Computed values

NiAs-type NiTe / r²SCAN / magnitude of ms(Ni) with SOC 0.43 μB
W3CrB2 (Fmm2) / r²SCAN / nearest-neighbour B–B distance 2.32 Å / minimum W–B interatomic distance 2.34 Å / minimum Cr–B interatomic distance 2.35 Å
TaMnCoAl (F-43m), +2.4% (110) biaxial strain / HSE06 / calculated band gap Eg 1.19 eV
AgGa3As2Se2 (C2) / r²SCAN / bulk elastic modulus 62 GPa
Pd8CuP2 (C2/m) / r²SCAN / spectral width of the indefinite-permittivity range 0.00 eV / interband ε2 averaged over 800–2500 nm 38
Al2SbP (I-42d), evaluated at temperature T = 300 K / r²SCAN+rVV10 / third- to second-order force ratio F3/F2 in percent at classical thermal displacements 17 / percentage share of four-phonon interactions in the scattering of heat-conducting phonons 7 / coherence contribution to lattice thermal conductivity in percent 0.00
Zr3Ni2AuAl3 (P-62m) / r²SCAN / modulus of rigidity (G) 69.3 GPa / Young modulus 179 GPa / Poisson's coefficient ν 0.29 / mass per unit volume 7.34 g/cc / bulk modulus 144 GPa / A^U 0.46
TiSn7O16 (Fmmm) / HSE06 / formation energy from the elements -1.86 eV atom⁻¹
Sr3NbO6 (P2_1/c) / r²SCAN / Nb 4d PDOS per atom integrated over occupied states 2.5 / centroid of the occupied Nb 4d PDOS (EF = 0) -3.04 eV / O 2p PDOS per atom integrated over occupied states 5.1 / centroid of the occupied O 2p PDOS (EF = 0) -1.50 eV
CaZrB4 (P6/mmm) / r²SCAN / basal-plane resistivity due to electron-phonon scattering at 300 K 14.87 uOhm cm / electron-phonon mass enhancement parameter λ 0.364 / electronic mean free path at T = 300 K 10.90 nm
Tl2AgMnBr6 (C2/m) / HSE06 / highest Mn on-site moment magnitude within atom-centered spheres 4.28 μB / highest Ag on-site moment magnitude within atom-centered spheres 0.16 μB
Ni6ZnSb (P-6m2) / r²SCAN / principal component of the electric field gradient at the zinc site -0.44 ×10²¹ V/m² / Zn quadrupolar asymmetry parameter ηQ 0.41 / absolute value of eQV_zz/h at the zinc nucleus 1.29 MHz / highest Zn NQR frequency 0.376 MHz / principal component of the electric field gradient at the antimony site -2.42 ×10²¹ V/m² / Sb quadrupolar asymmetry parameter ηQ 0.32
C2H4N8O2Zn (C2/c) / r²SCAN+rVV10 / minimum O–H interatomic distance 0.98 Å / nearest-neighbour N–N distance 1.31 Å / minimum C–N interatomic distance 1.33 Å / minimum Zn–O interatomic distance 2.05 Å
Pm-3m FeNi3(110) on P21/c HfO2(10-1) / r²SCAN+rVV10 / shortest interfacial contact distance 1.80 Å / dipole-induced potential shift at the interface 0.175 eV
TiNbFe2 (P4/mmm) / r²SCAN / reflectance at 450 nm 51 % / reflectance at 550 nm 52 % / reflectance at 633 nm 53 % / reflectance at 650 nm 54 %
V2Ni6Rh (C2/m) / r²SCAN / formation energy from the elements -0.19 eV atom⁻¹
manganochromite (MnCr2O4) / r²SCAN+U / largest atom-resolved magnetic moment 4.02 μB / μ0M 0.15 T / E(lowest non-FM order) − E(FM) -25 meV per magnetic atom; vs measured: saturation moment per atom 0.171 μB (spinel)
SiB3 (Imma) / r²SCAN / isotropic average of the static dielectric tensor 11.9 / mean polar phonon frequency 43 meV / mean phonon frequency 76 meV
Ba2Ga3Al4Si (P-4m2) / HSE06 / calculated band gap Eg 0.00 eV
ThAg5 (F-43m) / r²SCAN / mean Bader effective charge QB of Th 1.80 e / mean Bader effective charge QB of Ag -0.36 e
tetradymite-type Bi2Te2Se (R-3m), holes / HSE06+SOC / (PF/τ)_max (300 K) 18 ×10¹⁰ W/(m K² s) / (PF/τ)_max (600 K) 34 ×10¹⁰ W/(m K² s) / (PF/τ)_max (900 K) 55 ×10¹⁰ W/(m K² s)
Heusler Pd2TiSn (Fm-3m), double counting: fixed, kelvin: 600 / PBEsol+DMFT at 600 K with a fixed double counting, paramagnetic / paramagnetic DMFT band gap 0.0 eV / DMFT mass enhancement 1.20 / DMFT-calculated electronic heat capacity coefficient per f.u. 6.3 mJ/(mol K²) / maximum single-axis long-lived local moment of the paramagnetic phase from DMFT 0.20 μB / maximum instantaneous local moment along a single axis (DMFT) 1.64 μB
TlZr3F13 (P-3m1) / r²SCAN+rVV10 / magnetization M 0.00 μ_B/atom
YAg8Zn4 (I4/mmm) / r²SCAN / principal component of the electric field gradient at the yttrium site 0.77 ×10²¹ V/m² / Y quadrupolar asymmetry parameter ηQ 0.00 / principal component of the electric field gradient at the zinc site -1.84 ×10²¹ V/m² / Zn quadrupolar asymmetry parameter ηQ 0.26 / absolute value of eQV_zz/h at the zinc nucleus 5.42 MHz / highest Zn NQR frequency 1.61 MHz
Sr2Ca2As2O (I4/mmm) / r²SCAN+SOC / intrinsic electrical conductivity in the a direction divided by the relaxation time at 900 K 0.0018 ×10¹⁸ per Ω m s / intrinsic c-axis conductivity normalised by the relaxation time τ at 900 K 0.00033 ×10¹⁸ per Ω m s
Y12Ni6Pb (Im-3) / r²SCAN / modulus of rigidity (G) 29.3 GPa / Young modulus 75.5 GPa / Poisson's coefficient ν 0.29 / mass per unit volume 5.82 g/cc / bulk modulus 59.6 GPa / A^U 0.03
Ca2MnN3 (C2/c) / r²SCAN / single-crystal elastic constant C11 173 GPa / single-crystal elastic constant C12 39.9 GPa / single-crystal elastic constant C13 68.9 GPa / single-crystal elastic constant C22 215 GPa / single-crystal elastic constant C23 59.5 GPa / single-crystal elastic constant C33 228 GPa
SrCa3Zn8 (P3m1) / r²SCAN / imaginary part of the interband dielectric function at 3 eV 5.7 / imaginary part of the interband dielectric function at 5 eV 5.6
Na3MoO3F3 (R3), -4.5% biaxial strain in the (0001) plane / r²SCAN / average volume per atom 12.5 Å³/atom; vs measured: unstrained Na3MoO3F3 (R3): volume 13.31 Å³/atom (diffraction)
Cu2CaGeTe4 (I-42m), -0.8% (100) biaxial strain / PBEsol / calculated band gap Eg 0.51 eV
BePt2O5 (Cmcm) / HSE06 / formation energy from the elements -0.95 eV atom⁻¹
Sr2YUS6 (P2_1/c) / r²SCAN+rVV10 / maximum local spin magnetic moment μ_spin within a sphere 1.17 μB / energy of the lowest competing magnetic order relative to the lowest altermagnetic order -1.0 meV per magnetic atom